Task: estimate the r2SCAN result for RhPt4 (I4/m).
Answer: saturation magnetic polarisation Js 0.37 T and DOS spin polarization at EF 6 %

Task: estimate the r2SCAN result for LiPa2Pt3 (C2/m).
Answer: computed energy gap 0.00 eV

Q: What does PBEsol give for Co2AgSn4 (R-3m)?
A: The E_f is -0.09 eV/atom.

Task: estimate the r2SCAN+rVV10 with HSE06 band edges result for a native S interstitial (S_{i}) in 2H-tungsten disulfide (in the growth that favours it most) (remark: further charges may be stable).
Answer: formation energy in the 0 charge state with the Fermi level at the valence band maximum 3.26 eV, formation energy in the -1 charge state with the Fermi level at the valence band maximum 5.45 eV and formation energy in the -2 charge state with the Fermi level at the valence band maximum 6.80 eV

Q: What does r2SCAN give for Na2TiO3 (C2/c)?
A: The E_f is -2.68 eV/atom.
As measured, Na2TiO3 (phase not stated) has a formation enthalpy of -380 kcal/mol (298 K).

Q: What does r2SCAN+rVV10 give for P5N5Br10 (P-1)?
A: The avg. Bader vol. (P) is 6.6 Å3, the avg. Bader vol. (N) is 18.0 Å3 and the avg. Bader vol. (Br) is 37.7 Å3.

Q: What does SevenNet-0 (machine-learned potential) give for TaMoRu3Co3 (P-4m2)?
A: The atomic volume is 13.4 Å^3/atom.

Task: estimate the HSE06 + SOC result for Ca2Sb2O2Se3 (C2/m).
Answer: Seebeck coeff. (intrinsic, 3rd most conductive direction, 300 K) 234 μV K⁻¹, Seebeck coeff. (intrinsic, 3rd most conductive direction, 600 K) 131 μV K⁻¹ and Seebeck coeff. (intrinsic, 3rd most conductive direction, 900 K) 118 μV K⁻¹

Q: What does r2SCAN with HSE06 band edges give for C incorporated on the N sublattice (CN) in Hf3O3N2 (Cm) (site 2a at 0.56 0 0.36) (remark: further charges may be stable)?
A: The zero-phonon transition energy for electron capture by the q = 0 defect is 3.03 eV, the structural relaxation energy after a defect of charge 0 captures an electron is 0.72 eV, the avg. phonon energy (e⁻ capture at q = 0) is 61 meV, the HR factor S, lower limit (e⁻ capture, charge state 0) is 11.8 and the emission maximum assuming radiative electron capture by a center of charge 0 is 2.31 eV.

Q: What does r2SCAN give for MgTa3Ru4 (Pmmm)?
A: The G-modulus is 110 GPa, the Young's modulus is 285 GPa, the Poisson's ratio (μ) is 0.30, the volumetric mass density is 13.1 g/cm^3, the K is 237 GPa and the universal anisotropy factor AU is 0.04.

Q: What does r2SCAN give for La3Mg4Ni4 (Immm)?
A: The elastic tensor component C11 is 74.2 GPa, the elastic tensor component C12 is 51.3 GPa, the elastic tensor component C13 is 54.8 GPa, the elastic tensor component C22 is 94.4 GPa, the elastic tensor component C23 is 38.0 GPa and the elastic tensor component C33 is 78.0 GPa.

Task: estimate the r2SCAN result for copper(I) sulfide (P4_32_12) (remark: signs depend on the cell's orientation).
Answer: piezoelectric strain tensor component d14 -1.8 pC/N

Q: What does r2SCAN + SOC give for klockmannite copper(II) selenide (remark: The undoped crystal's own electrons and holes change the coefficient by 10 μV/K or more up to 10²¹ per cm³ at 300 K, up to 10²¹ at 600 K and up to 10²¹ at 900 K, and the second set's often at heavier doping and lower temperature too. Those values hang on the overlap, and on giving electrons and holes the same relaxation time. r2SCAN can close a real gap)?
A: The number density of carriers of each sign without doping at 300 K is 5.8e+21 per cm³, the number density of carriers of each sign without doping at 600 K is 5.8e+21 per cm³ and the number density of carriers of each sign without doping at 900 K is 5.8e+21 per cm³.

Task: estimate the r2SCAN with HSE06 band edges result for Ta incorporated on the Ge sublattice (TaGe) in zinc-blende GeSi.
Answer: full width at half maximum of the emission band at 300 K for electron capture at charge 0 0.18 eV

Q: What does r2SCAN give for Cu4Si (I4/m)?
A: The width of the energy range where the principal components of Re ε differ in sign is 0.00 eV and the absorptive part ε2 of the interband dielectric function averaged from 800 to 2500 nm is 32.

Q: What does r2SCAN give for La3Al4Sn2 (C2/m)?
A: The reflectivity at 450 nm is 46 %, the reflectivity at 550 nm is 46 %, the reflectivity at 633 nm is 51 % and the reflectivity at 650 nm is 52 %.

Task: estimate the r2SCAN result for PdRhSe4 (P2/m).
Answer: plasma frequency ωp 3.7 eV, r.m.s. band velocity at the Fermi level 0.65 ×10⁶ m/s, total DOS at the Fermi level (both spins) 0.25 per eV per atom, Eliashberg coupling constant λ 0.27, transport EPC parameter 0.29 and λtr-weighted median phonon energy 14 meV

Task: estimate the r2SCAN+rVV10 and r2SCAN result for PbSb2Te4 (R-3m).
Answer: electron Fröhlich coupling constant 0.277, conduction-band polaron binding energy 4.3 meV, electron polaron effective mass 0.14 mₑ, Fröhlich electron-phonon coupling parameter for holes 0.273, polaronic binding energy of a hole 4.2 meV and polaron-renormalised hole mass 0.14 mₑ

Q: What does r2SCAN+rVV10 give for C16H4F10N4 (P-1)?
A: The per-atom electron population of the occupied C(2p) states is 2.3, the centroid of the occupied C 2p PDOS (E_VBM = 0) is -5.41 eV, the per-atom electron population of the occupied H(1s) states is 0.7, the centroid of the occupied H 1s PDOS (E_VBM = 0) is -5.35 eV, the per-atom electron population of the occupied N(2p) states is 3.5 and the centroid of the occupied N 2p PDOS (E_VBM = 0) is -3.27 eV.

Q: What does r2SCAN give for ErFe2Ge2 (I4/mmm)?
A: The per-atom electron population of the occupied Er(5d) states is 2.3, the centroid of the occupied Er 5d PDOS (EF = 0) is -2.93 eV, the per-atom electron population of the occupied Fe(3d) states is 6.7, the centroid of the occupied Fe 3d PDOS (EF = 0) is -2.78 eV, the per-atom electron population of the occupied Ge(4s) states is 1.3 and the centroid of the occupied Ge 4s PDOS (EF = 0) is -9.51 eV.

Task: estimate the r2SCAN+D3(BJ) result for osmium tetroxide (I-42m) (at 4 GPa).
Answer: atomic volume 13.2 Å^3/atom
When OsO4 (C2) at ambient pressure is measured, the volume is 16.43 Å³/atom (diffraction).

Task: estimate the r2SCAN result for Ag2GaBS4 (I-4) (remark: signs depend on the cell's orientation).
Answer: electronic EO coefficient r41^el -1.43 pm/V, electronic EO coefficient r63^el -1.34 pm/V, electronic EO coefficient r51^el 1.64 pm/V and electronic EO coefficient r13^el 1.54 pm/V

Q: What does r2SCAN+rVV10 and r2SCAN give for La3SbS6 (Cmc2_1)?
A: The Tr(ε∞)/3 is 6.99.

Task: estimate the r2SCAN with HSE06 band edges result for a missing Mg atom (VMg) in Sr2MgUO6 (P2_1/c) (remark: further charges may be stable).
Answer: double donor level (+2/+1) below Ec 3.29 eV, transition level (+1/−1) above Ev 0.95 eV, transition level (+1/−1) below Ec 3.08 eV, double acceptor level (−1/−2) above Ev 1.11 eV and double acceptor level (−1/−2) below Ec 2.92 eV